Calculations on AlSc4CuTe8 (P-42m) with DFT-PBEsol yield a volume per atom of 33 Å³/atom.

With DFT (r2SCAN), we obtain for ordered Cd0.25Zn0.75O (Cmcm) a volume per atom of 13 Å³/atom.

With DFT-PBEsol, we obtain for Pt5Ba6O15 (R32) a volume per atom of 15 Å³/atom.

Calculations on HgZn2S3 (C2) with PET-OMat-S (machine-learned potential) yield a volume per atom of 20 Å³/atom.

With r2SCAN+D3(BJ)-ATM, we obtain for CaSiS3 (Pm-3m) a volume per atom of 19 Å³/atom.

With DFT (r2SCAN), we obtain for Au3Pt4Pd2 (Immm) a volume per atom of 16 Å³/atom.

Calculations on Cu3AgRu2 (Amm2) (+1.5% uniaxial strain along [001]) with DFT-PBEsol yield a volume per atom of 13 Å³/atom.

Calculations on Ga4NiHo (Cmcm) with DFT (r2SCAN) yield a volume per atom of 17 Å³/atom. Experimentally, it has a volume of 16.76 Å³/atom (diffraction).

Calculations on C4N4O4Si (P21/c) with PET-MAD-S 1.6+D3(BJ) (machine-learned potential) yield a volume per atom of 14 Å³/atom.

Calculations on ordered CdTe0.75S0.25 (R3m) with DFT (r2SCAN) yield a volume per atom of 33 Å³/atom.

Calculations on Ta2NbW5 (I4/mmm) with DFT (r2SCAN) yield a volume per atom of 17 Å³/atom.

Calculations on RhHf3Si3 (Cmcm) with DFT (r2SCAN) yield a volume per atom of 16 Å³/atom.

Calculations on ZrTl3Cd3 (R-3m) (1 + 1 superlattice) with hybrid DFT (HSE06) yield a volume per atom of 26 Å³/atom.

Calculations on C8H12P4 (P-1) with PET-MAD-S 1.6+D3(BJ) (machine-learned potential) yield a volume per atom of 12 Å³/atom.

Calculations on Zn3HgMg2Te6 (P3m1) with MACE-MPA-0 (machine-learned potential) yield a volume per atom of 33 Å³/atom.

With DFT (r2SCAN), we obtain for PdCo3Ti4 (R-3m) (remark: doubtful) a volume per atom of 14 Å³/atom.

With r2SCAN+rVV10, we obtain for MoTe2Se2Br (P-1) a volume per atom of 28 Å³/atom.

Calculations on Sn2CdPbSe4 (C2/m) (+3% biaxial strain in the (010) plane) with r2SCAN+rVV10 yield a volume per atom of 27 Å³/atom.

With SG4, we obtain for CrB-type YGe (Cmcm) a volume per atom of 22 Å³/atom.

Calculations on InAl4Sb2As3 (I-4m2) with DFT (r2SCAN) yield a volume per atom of 26 Å³/atom.

Calculations on Hf2Sc3N4 (C2/m) with DFT (r2SCAN) yield a volume per atom of 13 Å³/atom.

With hybrid DFT (HSE06), we obtain for TeSO5 (P-1) a volume per atom of 14 Å³/atom.

With DFT-PBEsol, we obtain for Nb2TaSi2 (P4/mbm) a volume per atom of 16 Å³/atom.

Calculations on WNbSiC3 (P3m1) (-0.8% biaxial strain in the (10-10) plane) with DFT (LDA) yield a volume per atom of 12 Å³/atom.

With DFT (r2SCAN), we obtain for ZrTa2C3 (Immm) a volume per atom of 12 Å³/atom.

Calculations on rock-salt BaTe (Fm-3m) with DFT-PBEsol yield a volume per atom of 42 Å³/atom. Experiment gives BaTe (Fm-3m) a volume of 42.62 Å³/atom (diffraction).

With r2SCAN+U, we obtain for NpLi2NaCl6 (R3) a volume per atom of 24 Å³/atom.

Calculations on Al16Pd7Mg6 (Fm-3m) with DFT (r2SCAN) yield a volume per atom of 16 Å³/atom.

Calculations on AsS5F (P1) with BEEF-vdW (remark: doubtful: it relaxed to a cell whose proportions differ from the given one's by over 8%) yield a volume per atom of 27 Å³/atom.

Calculations on RhAl3 (Pm-3n) with SOGGA11 yield a volume per atom of 15 Å³/atom.

Calculations on ScSbS3 (P21/m) with r2SCAN+D4 yield a volume per atom of 23 Å³/atom.

Calculations on Ga2Mg3Sr4 (C2/m) with DFT (r2SCAN) yield a volume per atom of 33 Å³/atom.